| Crystal | Symmetry | System | Functional | Remark | Result | observed |
|---|---|---|---|---|---|---|
| NaBaGaH6 | F-43m | - | DFT-r2SCAN | - | density 3.47 g/cc; cohesive energy per atom 2.49 eV per atom | - |
| 51R-SiC | R3m | +1.5% uniaxial strain along [0001], other dimensions held | DFT-PBEsol | - | E_strain 3.869 meV atom⁻¹; uniaxial stress (tension positive) 7.908 GPa | - |
| tetragonal CaSi2 | I4/mmm | - | DFT-r2SCAN | - | average volume per atom 24 A^3/atom | CaSi2 (P-3m1): volume 22.25 Å³/atom (diffraction) |
| hexagonal TaNb2N3 | P-6m2 | - | DFT-PBEsol | - | E_f -1.3 eV per atom | - |
| cubic LiCdBi | F-43m | - | PBEsol, at 300 K with vibrations | - | vibrationally corrected PBEsol equilibrium volume at 300 K 26.65 A^3/atom | - |
| orthorhombic Ra2TlBi2 | Immm | - | r2SCAN+rVV10 | - | maximum local moment m_max 0.17 Bohr magnetons; saturation magnetization 0.00 T; abs((N_↑ − N_↓)/(N_↑ + N_↓)) at E_F 0.0 %; energetic preference for ferromagnetism over the lowest-lying alternative ordering -15 meV per magnetic atom | - |
| orthorhombic RbNa2 | Imma | - | DFT-r2SCAN | - | calculated band gap E_g 0.0 eV | - |
| CsCl-type RuSi | - | -0.75% uniaxial strain along [110] | DFT-PBEsol | - | calculated band gap E_g 0.0 eV | unstrained RuSi (P213): band gap 0.26 eV (electrical transport) |
| tetragonal U2Fe2Sn | P4/mbm | - | DFT-r2SCAN | - | maximum local moment m_max 2.12 Bohr magnetons; saturation magnetization 0.14 T | - |
| CrCl3 | - | two-dimensional structure, on the lattice of CrBr3 | DFT-PBE | - | average distance from each atom to its closest neighbor 2.406 Å; thickness t measured between outermost atomic centres 2.589 Å; mean distance d_avg of the 2 nearest atoms from the Cl site 2.406 Å | - |
| tetragonal KFeHgAs | P4/nmm | transition: Néel | PBE force theorem | - | Curie–Weiss temperature from the magnetic force theorem -992 K | - |
| RuCuTi2 | P4/mmm | - | PW91 | - | lowest q = 0 optical phonon frequency ν_opt (minus sign if imaginary) 135.5 cm-1 | - |
| hexagonal BaPtC3 | P6/mmm | - | DFT-PBEsol | - | electrical resistivity due to phonon scattering at 300 K along the least resistive direction 4.81 uOhm cm; ratio of the largest to the smallest principal resistivity 20.71; Ziman resistivity ρ_e-ph at T = 77 K 1.17 uOhm cm; phonon-limited (1/ρ)(dρ/dT) at T = 300 K 0.483 % per K; Drude relaxation time at 300 K 41.8 fs; PBEsol plasma energy 4.08 eV | - |
| Cu2ZnB2S5 | P1 | - | DFT-r2SCAN | - | E_f -0.5 eV per atom | - |
| trigonal ordered CdI1.75Cl0.25 | P3m1 | - | r2SCAN+rVV10 | - | density 5.52 g/cc; cohesive energy per atom 2.19 eV per atom | - |
| rhombohedral NiMnRh2O6 | R3 | - | r2SCAN+U | the magnetic order is undecided | total magnetic moment per atom 0.5 Bohr magnetons per atom | - |